DFT results

formula	symmetry	case	measured	functional	remark	result
2H-tin(IV) sulfide	-	-	smallest direct gap 2.88 eV (CdI2 type, single crystal, forbidden direct transitions, optical absorption), density 4.3 g/cm³	HSE06+D3	-	calculated smallest valence-to-conduction band separation at the same k-point 2.84 eV; ρ 4.64 g/cc; formation energy with respect to competing phases -81 meV/atom
SeTeZr	C2/m, no. 12	-	-	DFT-HSE06	-	calculated smallest valence-to-conduction band separation at the same k-point 0.44 eV; calculated band gap with SOC 0.00 eV
ilmenite NaBiO3	R-3	-	density 6.5 g/cm³ (given as relative density)	HSE06+D3	-	calculated smallest valence-to-conduction band separation at the same k-point 3.01 eV; ρ 6.80 g/cc; formation energy with respect to competing phases 13 meV/atom
AgCl4K2Na	Imma, no. 74	-	-	DFT-HSE06	-	calculated smallest valence-to-conduction band separation at the same k-point 4.72 eV; calculated band gap with SOC 4.58 eV
Au3Bi4La3	I-43d, no. 220	-	-	DFT-HSE06	-	calculated smallest valence-to-conduction band separation at the same k-point 0.79 eV; ρ 11.02 g/cc; formation energy with respect to competing phases -74 meV/atom
LiPSe4Zn	I-4, no. 82	-	-	r²SCAN+rVV10	-	calculated smallest valence-to-conduction band separation at the same k-point 2.40 eV
Pu2Rb3Te6U	C2/m, no. 12	-	-	DFT-HSE06	-	calculated smallest valence-to-conduction band separation at the same k-point 1.32 eV
La3LuSe6	Pnnm, no. 58	on the r2SCAN+rVV10 structure	band gap 1.26 eV (powder, diffuse reflectance)	G₀W₀@r²SCAN	-	calculated smallest valence-to-conduction band separation at the same k-point 1.39 eV
Br6CsIn2La	R3, no. 146	-	-	DFT-HSE06	-	calculated smallest valence-to-conduction band separation at the same k-point 4.03 eV; calculated band gap with SOC 3.72 eV
RhVSe4	Cm	-	-	DFT-HSE06	-	calculated smallest valence-to-conduction band separation at the same k-point 0.38 eV; calculated band gap with SOC 0.09 eV; calculated minimum direct band gap with spin-orbit coupling 0.32 eV
Ag2Cl6PbSr	R-3, no. 148	-	-	DFT-HSE06	-	calculated smallest valence-to-conduction band separation at the same k-point 4.80 eV; calculated band gap with SOC 3.97 eV; calculated minimum direct band gap with spin-orbit coupling 4.02 eV
C4H8ClLiO2	P212121, no. 19	-	-	DFT-HSE06	-	calculated smallest valence-to-conduction band separation at the same k-point 7.12 eV; calculated band gap with SOC 7.08 eV
Cs2PbBe2Se4	C2/m	-	-	DFT-HSE06	-	calculated smallest valence-to-conduction band separation at the same k-point 2.10 eV; calculated band gap with SOC 1.62 eV; calculated minimum direct band gap with spin-orbit coupling 1.93 eV
NaH2I	Pmmn	-	-	r²SCAN+rVV10	-	calculated smallest valence-to-conduction band separation at the same k-point 4.71 eV; calculated band gap with SOC 4.41 eV
Ag2NpRb2Te4	C2/m, no. 12	-	-	DFT-HSE06	-	calculated smallest valence-to-conduction band separation at the same k-point 0.87 eV
Al2Be3C3	R-3m, no. 166	-	-	DFT-HSE06	-	calculated smallest valence-to-conduction band separation at the same k-point 2.78 eV
CaCl8Na2Pu	P2/m, no. 10	-	-	r²SCAN+U	-	calculated smallest valence-to-conduction band separation at the same k-point 1.08 eV; calculated band gap with SOC 1.18 eV
FeO12V5	P1, no. 1	-	-	DFT-HSE06	-	calculated smallest valence-to-conduction band separation at the same k-point 0.92 eV
BaCs2HgSiTe5	Pnma, no. 62	-	-	DFT-r2SCAN	-	calculated smallest valence-to-conduction band separation at the same k-point 1.00 eV
K2Hf2S5	C2/c	-	-	DFT-HSE06	-	calculated smallest valence-to-conduction band separation at the same k-point 3.28 eV; calculated band gap with SOC 3.05 eV; calculated minimum direct band gap with spin-orbit coupling 3.25 eV
AuIrS2	P2/c, no. 13	-	-	DFT-HSE06	-	calculated smallest valence-to-conduction band separation at the same k-point 1.28 eV; calculated band gap with SOC 1.27 eV; calculated minimum direct band gap with spin-orbit coupling 1.27 eV
GeF3	R-3	-	-	DFT-HSE06	-	calculated smallest valence-to-conduction band separation at the same k-point 5.95 eV; calculated band gap with SOC 5.76 eV
FeLiN	Pnma, no. 62	-	-	DFT-r2SCAN	-	calculated smallest valence-to-conduction band separation at the same k-point 0.47 eV
AlCrO6Rh	P42nm, no. 102	-	-	DFT-HSE06	-	calculated smallest valence-to-conduction band separation at the same k-point 0.29 eV
TlPO4·H2O	P-1, no. 2	-	-	DFT-HSE06	-	calculated smallest valence-to-conduction band separation at the same k-point 3.71 eV; calculated band gap with SOC 3.57 eV; calculated minimum direct band gap with spin-orbit coupling 3.73 eV
Co(C6H6O2N4S)2(NO3)2	P-1, no. 2	-	-	DFT-HSE06	-	calculated smallest valence-to-conduction band separation at the same k-point 4.33 eV
ClO3SmTi	C2/m, no. 12	-	-	DFT-HSE06	4f levels left out	calculated smallest valence-to-conduction band separation at the same k-point 5.00 eV; calculated band gap with SOC 4.97 eV
Tl2Ba4Cu2HgO10	I4/mmm	-	-	DFT-HSE06	-	calculated smallest valence-to-conduction band separation at the same k-point 1.44 eV
BeSiN2	P41212	-	BeSiN2 (wurtzite, P63mc): density 3.24 g/cm³ (X-ray density)	DFT-HSE06	-	calculated smallest valence-to-conduction band separation at the same k-point 6.63 eV; ρ 3.14 g/cc; formation energy with respect to competing phases 28 meV/atom
Bi2BrEuO4	P4/mmm, no. 123	-	-	DFT-r2SCAN	-	calculated smallest valence-to-conduction band separation at the same k-point 0.74 eV; calculated band gap with SOC 0.73 eV
CsIF8	P4/nmm	-	-	DFT-HSE06	-	calculated smallest valence-to-conduction band separation at the same k-point 4.09 eV; calculated band gap with SOC 4.08 eV; calculated minimum direct band gap with spin-orbit coupling 4.10 eV
AgBr8Fe2Tl	C2/m, no. 12	-	-	r²SCAN+U+rVV10	-	calculated smallest valence-to-conduction band separation at the same k-point 1.49 eV; calculated band gap with SOC 1.46 eV